## tetragonal CaMg<sub>14</sub>MnO<sub>16</sub> in P4/mmm
r²SCAN+U results
shear modulus of elasticity: 122 GPa
E: 292 GPa
Poisson's ratio ν: 0.20
density: 3.68 g/cm3
bulk modulus B: 161 GPa
A^U: 0.13

## cubic Y<sub>2</sub>O<sub>3</sub>, fluorine–silicon complex (F<sub>O</sub>–Si<sub>Y</sub>)
hybrid DFT (HSE06) results
remark: some electrons of Si_Y(-2) may be the host's own
binding energy E<sub>b</sub> for Fermi energy at the conduction band edge (positive = bound): 0.71 eV

## BeZnS2, (11-20) film, about 7 Å thick ({110} on the underlying cubic axes)
DFT (LDA) results
VBM depth below vacuum: 6.5 eV

## tetragonal Zn<sub>2</sub>GeSiN<sub>4</sub> in I-4, vacant germanium site (Vac<sub>Ge</sub>)
r²SCAN with HSE06 band edges results
remark: further charges may be stable
N<sub>unpaired</sub> (q = +4): 0.00
N<sub>unpaired</sub> (q = +3): 1
N<sub>unpaired</sub> (q = +2): 0.00
N<sub>unpaired</sub> (q = 0): 4

## monoclinic Na<sub>4</sub>P<sub>2</sub>S<sub>6</sub> in C2/m, for T = 300 K
DFT (r2SCAN) results
median mean free path of heat-carrying phonons: 11 nm
median v<sub>g</sub> (heat carriers): 2.3 km s⁻¹
median relaxation time τ of the heat carriers: 4.5 ps

## rock-salt RbBr
rev-vdW-DF2 results
elastic stiffness constant C<sub>33</sub>: 37.3 GPa
elastic stiffness constant C<sub>44</sub>: 3.7 GPa
elastic stiffness constant C<sub>66</sub>: 3.7 GPa
experiment: C44 4.085 GPa (4.2 K)

## RbBeAs in P63/mmc
hybrid DFT (HSE06) results
K<sub>0</sub>: 41 GPa

## monoclinic BaLa<sub>2</sub>WO<sub>7</sub> in P2<sub>1</sub>/c
DFT (r2SCAN) results
root-mean-square displacement of barium atoms along a at 298 K: 0.086 Å
r.m.s. amplitude of vibration of barium parallel to the b axis at 298 K: 0.095 Å
rms thermal displacement of Ba atoms parallel to c at 298 K: 0.085 Å
root-mean-square displacement of lanthanum atoms along a at 298 K: 0.076 Å
r.m.s. amplitude of vibration of lanthanum parallel to the b axis at 298 K: 0.071 Å
rms thermal displacement of La atoms parallel to c at 298 K: 0.071 Å

## monoclinic Ca<sub>3</sub>Pd<sub>7</sub>Bi<sub>4</sub> in C2/m
DFT (r2SCAN) results
volume: 22 A^3/atom

## triclinic Bi<sub>4</sub>Cu<sub>3</sub>V<sub>2</sub>O<sub>14</sub> in P-1
r²SCAN shifted to the HSE06 gap results
RI at 589 nm (20° from the c axis): 2.16
n(589 nm) at 30° from the b axis: 2.24
index of refraction at 18° to the a-axis for a wavelength of 589 nm: 2.32

## Zr4NbNi5Sn5 in R3m
DFT (r2SCAN) results
volume: 19 A^3/atom

## MgMnAu2 in P4/mmm
BLYP results
remark: doubtful: it includes the strain energy of another functional's geometry
heat of formation: -0.3 eV per atom